formula	symmetry	functional	isochoric heat capacity (50 K) [J/(mol K)]	isochoric heat capacity (100 K) [J/(mol K)]	isochoric heat capacity (200 K) [J/(mol K)]	isochoric heat capacity (298 K) [J/(mol K)]	isochoric heat capacity (600 K) [J/(mol K)]	isochoric heat capacity (1000 K) [J/(mol K)]	experiment
CrZrSnO6 (chromium zirconium tin oxide)	P42nm, tetragonal	r²SCAN+U	18.0	61.2	131.4	169.2	207.0	217.8	-
SrSn3S4 (strontium tin sulfide)	Pm, monoclinic	r²SCAN+rVV10	73.6	135.2	177.6	188.8	196.8	198.4	-
monoclinic KCrF3	-	r²SCAN+U	32.5	68.5	99.5	111.0	121.0	123.5	-
Hf6Al2N	Fm-3m	r2SCAN	76.5	141.3	189.9	206.1	219.6	222.3	-
Tb3SbO7	Cmcm, orthorhombic	r2SCAN	41	97	175	216	256	267	-
NaPrO2 (sodium praseodymium oxide)	I41/amd, tetragonal	r2SCAN	17.2	44.0	74.8	86.8	96.0	98.4	-
CdI2-type TiCl2	-	r²SCAN+U+rVV10	16.8	41.7	63.0	69.0	73.2	74.4	heat capacity 69.84 J/(mol K) (298.15 K, low-temperature calorimetry)
YInSe3	P3m1	r²SCAN+rVV10	48.5	89.5	113.5	119.5	123.5	124.0	-
PbS (lead sulfide)	Pnma, orthorhombic	r²SCAN+rVV10	23.6	37.2	45.8	48.0	49.4	49.8	PbS (Fm-3m): heat capacity 49.5 J/(mol K) (298.15 K, evaluated compilation)
CaBi2O6 (calcium bismuth oxide)	P42/mnm, tetragonal	r2SCAN	34.2	81.9	146.7	180.0	211.5	219.6	-
Na2MgCl4	Pbam	r2SCAN	49.7	112.0	154.0	164.5	172.2	173.6	-
NdTeF	P4/nmm, tetragonal	r2SCAN	26.4	51.6	67.2	71.1	73.8	74.4	-